| Compound | Space group | System | Method | Remark | Result | measured |
|---|---|---|---|---|---|---|
| hexagonal Al8CO4N4 | P63mc, #186 | - | DFT-r2SCAN | - | mean atomic volume 10.2 A^3/atom | - |
| tetragonal GaPtPd2 | P4/mbm, #127 | - | DFT-r2SCAN | - | elastic stiffness constant C11 282 GPa; elastic stiffness constant C12 125 GPa; elastic stiffness constant C13 164 GPa; elastic stiffness constant C33 254 GPa; elastic stiffness constant C44 73.1 GPa; elastic stiffness constant C66 37.9 GPa | - |
| orthorhombic SnGaY2Ge | Pmmn, #59 | - | DFT-r2SCAN | metallic, and in good metals electrons carry most of the heat | K/G 1.97; vl 4.43 km s⁻¹; shear wave velocity 2.44 km s⁻¹; Debye sound velocity vD 2.72 km s⁻¹; TD 284 K; minimum phonon thermal conductivity 0.64 W/(m·K) | - |
| monoclinic CuC4N2H4Cl2 | C2/m, #12 | two-dimensional crystal, 1-layer slab | rVV10 | - | conduction band minimum below the vacuum level 5.08 eV | - |
| monoclinic SrB2Se4 | Cc, #9 | - | DFT-r2SCAN | - | average Bader volume per Sr atom 21.7 Å³; average Bader volume per B atom 7.0 Å³; average Bader volume per Se atom 32.4 Å³ | - |
| monoclinic Ga2InTe3 | C2/m, #12 | substitutional selenium impurity at the tellurium site (Se_{Te}), 4i site at (0.47, 0, 0.68), under the growth conditions most favorable for the defect | r2SCAN+rVV10 with HSE06 band edges | - | midgap formation energy 0.11 eV | - |
| BaMoO4 | P21/m | - | PET-OMAD-S (machine-learned potential) | - | elastic Debye temperature θD 220.7 K | BaMoO4 (I41/a): Debye temperature = 295 K (calorimetric, relaxation calorimetry at very low temperatures) |
| cubic RhPSe | P213, #198 | hydrogen at an interstitial site (H_{i}), at the defect's most favorable μ limit | r2SCAN with HSE06 band edges | - | charge-state +1 formation energy (EF at the VB maximum) 0.81 eV; charge-state -1 formation energy (EF at the VB maximum) 3.30 eV | - |